| crystal | symmetry | method | result | experiment |
|---|---|---|---|---|
| tetragonal La-Pt-Au-Ga compound La2PtAu3Ga4 | P-4m2 | r2SCAN meta-GGA | ΔE_hull 27 meV per atom; atomization energy per atom 4.34 eV atom⁻¹; DOS at the Fermi level 0.49 per eV per atom; bare Sommerfeld coefficient 11.5 mJ/(mol K²); density 10.87 g/cm3; ΔEf with SOC -0.837 eV atom⁻¹ | - |
| orthorhombic Ta-Nb-W compound Ta6NbW5 | Immm | r2SCAN meta-GGA | ΔE_hull 13 meV per atom; atomization energy per atom 7.91 eV atom⁻¹; DOS at the Fermi level 0.85 per eV per atom; bare Sommerfeld coefficient 23.9 mJ/(mol K²); density 17.1 g/cm3; ΔEf with SOC -0.074 eV atom⁻¹ | - |
| TiPd4Zn3 | Pmma | r2SCAN meta-GGA | ΔE_hull 20 meV per atom; atomization energy per atom 3.78 eV atom⁻¹; DOS at the Fermi level 0.36 per eV per atom; bare Sommerfeld coefficient 6.72 mJ/(mol K²); density 9.71 g/cm3 | - |
| monoclinic palladium chromium telluride Pd3CrTe8 | C2/m | r²SCAN+rVV10 | ΔE_hull 12 meV per atom; atomization energy per atom 3.44 eV atom⁻¹; DOS at the Fermi level 0.32 per eV per atom; bare Sommerfeld coefficient 9.0 mJ/(mol K²); density 7.71 g/cm3; ΔEf with SOC -0.344 eV atom⁻¹ | - |
| tetragonal Nb-Cr-Pd compound NbCrPd6 | P4/mmm | r2SCAN meta-GGA | ΔE_hull 0.0 meV per atom; atomization energy per atom 4.64 eV atom⁻¹; DOS at the Fermi level 0.41 per eV per atom; bare Sommerfeld coefficient 7.76 mJ/(mol K²); density 10.78 g/cm3 | - |
| tetragonal Y-Pd-Zn-Ga compound Y2PdZn4Ga3 | P-4m2 | r2SCAN meta-GGA | ΔE_hull 53 meV per atom; atomization energy per atom 3.21 eV atom⁻¹; DOS at the Fermi level 0.42 per eV per atom; bare Sommerfeld coefficient 9.9 mJ/(mol K²); density 7.00 g/cm3 | - |
| Tb2MgGe2 | P4/mbm | r2SCAN meta-GGA | ΔE_hull 0.0 meV per atom; DOS at the Fermi level 0.26 per eV per atom; bare Sommerfeld coefficient 3.05 mJ/(mol K²); density 7.21 g/cm3 | - |
| orthorhombic As3Ba2Si | Cmce | r²SCAN+rVV10 | ΔE_hull 50 meV per atom; atomization energy per atom 4.03 eV atom⁻¹; DOS at the Fermi level 0.34 per eV per atom; bare Sommerfeld coefficient 4.86 mJ/(mol K²); density 4.94 g/cm3 | - |
| rhombohedral sodium uranium oxide Na8UO6 | R-3 | r²SCAN+rVV10 | ΔE_hull 25 meV per atom; atomization energy per atom 4.12 eV atom⁻¹; DOS at the Fermi level 0.14 per eV per atom; bare Sommerfeld coefficient 4.8 mJ/(mol K²); density 3.38 g/cm3; ΔEf with SOC -1.997 eV atom⁻¹ | - |
| hexagonal Ba-Sr-Cu compound BaSrCu2 | P63mc | r²SCAN+rVV10 | ΔE_hull 5 meV per atom; atomization energy per atom 3.14 eV atom⁻¹; DOS at the Fermi level 0.46 per eV per atom; bare Sommerfeld coefficient 4.32 mJ/(mol K²); density 4.49 g/cm3 | - |
| cubic Sr-Ru-Ga compound Sr3Ru4Ga4 | I-43m | r2SCAN meta-GGA | ΔE_hull 6 meV per atom; atomization energy per atom 4.15 eV atom⁻¹; DOS at the Fermi level 0.30 per eV per atom; bare Sommerfeld coefficient 7.9 mJ/(mol K²); density 6.69 g/cm3 | - |
| Zr2Ni4GaAl | P-3m1 | r2SCAN meta-GGA | ΔE_hull 0.0 meV per atom; atomization energy per atom 5.18 eV atom⁻¹; DOS at the Fermi level 0.68 per eV per atom; bare Sommerfeld coefficient 12.80 mJ/(mol K²); density 7.40 g/cm3 | - |
| hexagonal In-Bi compound In2Bi | P63/mmc | r²SCAN+rVV10 | ΔE_hull 48 meV per atom; atomization energy per atom 2.59 eV atom⁻¹; DOS at the Fermi level 0.42 per eV per atom; bare Sommerfeld coefficient 2.94 mJ/(mol K²); density 8.58 g/cm3; ΔEf with SOC 0.023 eV atom⁻¹ | Sommerfeld coefficient 10.62 mJ/(mol K²) (at a low temperature, by relaxation calorimetry, on a polycrystal) |
| monoclinic gadolinium palladium oxide Gd5Pd2O12 | C2/m | r2SCAN meta-GGA | ΔE_hull 26 meV per atom; atomization energy per atom 5.93 eV atom⁻¹; DOS at the Fermi level 0.47 per eV per atom; bare Sommerfeld coefficient 21.1 mJ/(mol K²); density 7.66 g/cm3 | - |
| triclinic Nb-Pd-Pt compound NbPd4Pt2 | P1 | r2SCAN meta-GGA | ΔE_hull 95 meV per atom; atomization energy per atom 5.21 eV atom⁻¹; DOS at the Fermi level 0.60 per eV per atom; bare Sommerfeld coefficient 9.87 mJ/(mol K²); density 13.99 g/cm3; ΔEf with SOC -0.317 eV atom⁻¹ | - |
| tetragonal Zr-Ti-Rh compound ZrTi2Rh3 | P4/mmm | r2SCAN meta-GGA | ΔE_hull 28 meV per atom; atomization energy per atom 6.06 eV atom⁻¹; DOS at the Fermi level 0.67 per eV per atom; bare Sommerfeld coefficient 9.48 mJ/(mol K²); density 8.75 g/cm3 | - |
| monoclinic silver vanadium chloride AgV2Cl8 | C2/m | r²SCAN+U+rVV10 | ΔE_hull 108 meV per atom; DOS at the Fermi level 0.32 per eV per atom; bare Sommerfeld coefficient 8.4 mJ/(mol K²); density 2.77 g/cm3 | - |
| Ta7Nb3 | P21/m | r2SCAN meta-GGA | ΔE_hull 9 meV per atom; atomization energy per atom 7.50 eV atom⁻¹; DOS at the Fermi level 1.24 per eV per atom; bare Sommerfeld coefficient 29.2 mJ/(mol K²); density 14.23 g/cm3; ΔEf with SOC 0.000 eV atom⁻¹ | Nb0.3Ta0.7 (alloy, Im-3m): Sommerfeld coefficient 5.83 mJ/(mol K²) |
| YSnTe3 | C2/m | r²SCAN+rVV10 | ΔE_hull 71 meV per atom; atomization energy per atom 3.96 eV atom⁻¹; DOS at the Fermi level 0.06 per eV per atom; bare Sommerfeld coefficient 0.70 mJ/(mol K²); density 5.91 g/cm3; ΔEf with SOC -0.884 eV atom⁻¹ | - |
| monoclinic Pt-Ga-Sn compound Pt2GaSn | P21/m | r2SCAN meta-GGA | ΔE_hull 9 meV per atom; atomization energy per atom 5.01 eV atom⁻¹; DOS at the Fermi level 0.31 per eV per atom; bare Sommerfeld coefficient 2.88 mJ/(mol K²); density 13.18 g/cm3; ΔEf with SOC -0.615 eV atom⁻¹ | - |
| V8Al4CN3 | P-3m1 | r2SCAN meta-GGA | ΔE_hull 28 meV per atom; atomization energy per atom 5.42 eV atom⁻¹; DOS at the Fermi level 0.56 per eV per atom; bare Sommerfeld coefficient 21.0 mJ/(mol K²); density 5.07 g/cm3 | - |
| orthorhombic Mg-Ir-Au-Zn compound MgIrAuZn | Pmmm | r2SCAN meta-GGA | ΔE_hull 49 meV per atom; atomization energy per atom 3.81 eV atom⁻¹; DOS at the Fermi level 0.24 per eV per atom; bare Sommerfeld coefficient 2.32 mJ/(mol K²); density 13.26 g/cm3; ΔEf with SOC -0.379 eV atom⁻¹ | - |
| monoclinic FeGeSc2Si | C2/m | r2SCAN meta-GGA | ΔE_hull 12 meV per atom; atomization energy per atom 4.99 eV atom⁻¹; DOS at the Fermi level 0.43 per eV per atom; bare Sommerfeld coefficient 5.05 mJ/(mol K²); density 4.86 g/cm3 | - |
| tetragonal chromium iron boride Cr9FeB6 | I4/m | r2SCAN meta-GGA | ΔE_hull 42 meV per atom; atomization energy per atom 4.85 eV atom⁻¹; DOS at the Fermi level 0.58 per eV per atom; bare Sommerfeld coefficient 21.9 mJ/(mol K²); density 6.71 g/cm3 | - |
| tetragonal Mg-In-Ga compound MgInGa2 | P4/mmm | r2SCAN meta-GGA | ΔE_hull 92 meV per atom; atomization energy per atom 2.47 eV atom⁻¹; DOS at the Fermi level 0.35 per eV per atom; bare Sommerfeld coefficient 3.32 mJ/(mol K²); density 5.77 g/cm3 | - |
| tetragonal Sr-Cr-In compound SrCrIn5 | P4/mmm | r2SCAN meta-GGA | ΔE_hull 81 meV per atom; atomization energy per atom 2.68 eV atom⁻¹; DOS at the Fermi level 0.38 per eV per atom; bare Sommerfeld coefficient 6.30 mJ/(mol K²); density 6.54 g/cm3 | - |
| monoclinic AsNiO2 | P2/c | r2SCAN meta-GGA | ΔE_hull 216 meV per atom; atomization energy per atom 4.24 eV atom⁻¹; DOS at the Fermi level 0.06 per eV per atom; bare Sommerfeld coefficient 0.52 mJ/(mol K²); density 6.00 g/cm3 | - |
| La2RuAgIn | P21/m | r2SCAN meta-GGA | ΔE_hull 44 meV per atom; atomization energy per atom 4.28 eV atom⁻¹; DOS at the Fermi level 0.59 per eV per atom; bare Sommerfeld coefficient 6.95 mJ/(mol K²); density 7.63 g/cm3 | - |
| monoclinic manganese gold telluride MnAuTe4 | C2/m | r²SCAN+rVV10 | ΔE_hull 31 meV per atom; atomization energy per atom 3.09 eV atom⁻¹; DOS at the Fermi level 0.38 per eV per atom; bare Sommerfeld coefficient 5.40 mJ/(mol K²); density 7.90 g/cm3; ΔEf with SOC -0.208 eV atom⁻¹ | - |
| orthorhombic Ag-Zn-In compound Ag14ZnIn | Amm2 | r2SCAN meta-GGA | ΔE_hull 16 meV per atom; atomization energy per atom 2.76 eV atom⁻¹; DOS at the Fermi level 0.31 per eV per atom; bare Sommerfeld coefficient 11.7 mJ/(mol K²); density 10.09 g/cm3 | - |
| monoclinic lanthanum cerium yttrium sulfide LaCe2YS4 | P2/m | r2SCAN meta-GGA | ΔE_hull 12 meV per atom; atomization energy per atom 5.82 eV atom⁻¹; DOS at the Fermi level 0.70 per eV per atom; bare Sommerfeld coefficient 13.12 mJ/(mol K²); density 5.54 g/cm3 | - |
| hexagonal calcium cobalt boride CaCo3B2 | P6/mmm | r2SCAN meta-GGA | ΔE_hull 75 meV per atom; atomization energy per atom 4.99 eV atom⁻¹; DOS at the Fermi level 0.27 per eV per atom; bare Sommerfeld coefficient 3.78 mJ/(mol K²); density 6.25 g/cm3 | - |